DFT results

Crystal & Space group & System & Method & Result & experiment \\
\hline
CuGeAsTe & R3m, No. 160 & - & DFT-HSE06 & volume 24.6 Å³/atom & - \\
Al5As4Sb & R3m & - & HISS+SOC & calculated smallest direct gap 1.782 eV; hole mass (harmonic mean over directions) 0.274 m_e & - \\
Ho2AlSi2 & Immm & (001) surface, ending in Ho over AlSi2 & DFT-r2SCAN & outer atoms move out from slab middle (Ho) -0.16 Å & - \\
C11H16ClNO3 & P-1, No. 2 & - & r²SCAN+rVV10 & energy above hull 119 meV/atom; cohesive energy 4.65 eV/atom; density 1.44 g/cm³ & - \\
CsInSnCl6 & P312 & - & r²SCAN+rVV10 & mean Bader basin volume (Cs) 39.4 Å³; mean Bader basin volume (In) 13.6 Å³; mean Bader basin volume (Sn) 22.8 Å³; mean Bader basin volume (Cl) 34.3 Å³ & - \\
lutetium oxysulfide (Lu2O2S) & P-3m1, No. 164 & at a temperature of 300 K & DFT-r2SCAN & lattice thermal conductivity within one 100 nm grain (a) 10 W/(m K); lattice thermal conductivity within one 100 nm grain (b) 10 W/(m K); lattice thermal conductivity within one 100 nm grain (c) 4.8 W/(m K) & - \\
Pm-3m LaAlO3 (110)/P2_1/m Bi2In4S9 (101), coincidence cell 3 & - & - & r²SCAN+rVV10 & work of separation 0.497 J/m²; shortest distance across 2.39 Å; interface dipole 0.445 eV & - \\
CsCaPS4 & P2_1/m, No. 11 & - & r²SCAN+rVV10 & mean electron mass 0.82 m_e & - \\
MgZn2FeSn2O8 & P222_1, No. 17 & double counting: following, bands: pbesol, kelvin: 600 & PBEsol+DMFT at 600 K & magnetic ions' share of the states at the poorer edge of the gap by DMFT, taken as 0 if there is no gap or a wide band sets it 0.00 % & - \\
Fe5GaAl4 & P4/mmm, No. 123 & (110) slab, 6.0 Å thick film & DFT-PBEsol & mean distance to the nearest neighbour 2.441 Å; distance between the film's outermost nuclei 4.677 Å; shortest distance between two atoms 2.401 Å & - \\
magnesium dititanate (MgTi2O5) & C2/c, No. 15 & p-type conduction & HSE06 + spin-orbit coupling & highest power factor over relaxation time (300 K) 16 ×10¹⁰ W/(m K² s); highest power factor over relaxation time (600 K) 30 ×10¹⁰ W/(m K² s); highest power factor over relaxation time (900 K) 31 ×10¹⁰ W/(m K² s) & - \\
monolayer SnO on NbS2 & - & - & r²SCAN+rVV10 & unrelaxed work of separation 0.279 J/m²; spacing 3.32 Å; work function of the contact 6.30 eV; change of vacuum level on adding the sheet -0.925 eV & - \\
ScMg4 & I4/mmm, No. 139 & - & DFT-r2SCAN & energy of formation -0.02 eV/atom & - \\
Cu4Co3AlO8 & P2/m, No. 10 & - & r²SCAN+U & net moment 0.00 μB/atom & - \\
Mg6VH16 & Fm-3m, No. 225 & - & DFT-r2SCAN & largest spin moment within a sphere 1.21 μB & - \\
C28H12F4N4O2S2 & P-1 & - & r²SCAN+D3(BJ) & volume 10.9 Å³/atom & volume 11.58 Å³/atom (298 K, diffraction) \\
LaRhAuSi2 & I-4m2, No. 119 & - & DFT-r2SCAN & reflectance (450 nm) 39 %; reflectance (550 nm) 44 %; reflectance (633 nm) 48 %; reflectance (650 nm) 49 % & - \\
Ac3Si2S8I & C2/c & Zr on Ac's site, site 8f at 0.2 0.38 0.68, in the growth that favours it most & r²SCAN+rVV10 with HSE06 band edges & formation energy with Fermi level at valence band top (charge +1) -0.33 eV; formation energy with Fermi level at valence band top (charge 0) 1.73 eV; formation energy with Fermi level at valence band top (charge -1) 4.88 eV; formation energy with Fermi level at valence band top (charge -2) 9.08 eV; formation energy with Fermi level at valence band top (charge -3) 13.24 eV & - \\
AgBS4O14 & P2_1/c, No. 14 & - & r²SCAN shifted to the HSE06 gap & onset of direct absorption at 1 per μm 6.68 eV; calculated onset above band gap 0.75 eV; onset of direct absorption at 10 per μm 7.63 eV; direct absorption at 589 nm 0.00 per μm; efficiency of an ideal solar cell 0.5 μm thick by direct absorption 0.0 % & - \\
strontium titanate (SrTiO3) & P2_1/m, No. 11 & (001) slab, O-terminated, with Sr beneath & DFT-r2SCAN & tensile surface stress averaged over directions 0.0 N/m & - \\
Li2CoP4O12 & C2/c, No. 15 & - & r²SCAN+U & quadrupole coupling size (Co) 99.6 MHz; highest NQR line (Co) 21.1 MHz & - \\
HfMnRu2 & P4/mmm, No. 123 & - & DFT-r2SCAN & shear modulus 108 GPa; Young's modulus 274 GPa; Poisson ratio 0.27; density 11.9 g/cm³; hydrostatic bulk modulus 201 GPa; universal anisotropy index 0.08 & - \\
fcc iridium & Fm-3m, No. 225 & (311) slab, 10.4 Å thick film & DFT-r2SCAN & mean distance to the nearest neighbour 2.632 Å; distance between the film's outermost nuclei 8.930 Å; shortest distance between two atoms 2.602 Å & - \\
Cs2PbO3 & Cmcm & - & DFT-r2SCAN & energy of formation -1.35 eV/atom & - \\
Rb4SnGeSe6 & P1, No. 1 & - & DFT-HSE06 & calculated band gap 2.75 eV & - \\
Sn3GeO8 & Immm & pH: 7 & a Pourbaix diagram (r²SCAN, with tabulated energies of ions and oxides) & driving force to decompose in water at pH 7 and 1.23 V 0.04 eV per atom; share of its atoms other than O and H that dissolve or leave as gas at pH 7 and 1.23 V 25 %; volume of the solids with oxygen that it turns into at pH 7 and 1.23 V, over its own 0.8 & - \\
γ-manganese tetraphosphide & - & C atom occupying a P lattice site, site 4a: 0.29 0.06 0.52 & r²SCAN with HSE06 band edges & unpaired electrons (charge 0) 1; unpaired electrons (charge -1) 0.00 & - \\
NaBa3Eu3Si6O20 & Ama2, No. 40 & - & DFT-r2SCAN & elastic constant (C44) 41.3 GPa; elastic constant (C55) 40.5 GPa; elastic constant (C66) 45.3 GPa & - \\
Zn3AsCl2I & Pm, No. 6 & same cell size and shape as Zn3PCl2I & DFT-PBEsol & lowest optical phonon at the zone centre (negative if imaginary) 41.13 cm⁻¹ & - \\
GeSi6C7 & P6_3, No. 173 & - & evGW0 from r²SCAN & least direct gap by evGW0 4.06 eV & - \\
calcium thiocyanate (Ca(SCN)2) & C2/c, No. 15 & Ca vacancy & r²SCAN with HSE06 band edges & unpaired electrons (charge 0) 0.00; unpaired electrons (charge -1) 1; unpaired electrons (charge -2) 0.00 & - \\
Pb4SSe2Te & R3m, No. 160 & - & PET-OMat-S (machine-learned potential) & lowest optical phonon at the zone centre (negative if imaginary) 17.89 cm⁻¹ & - \\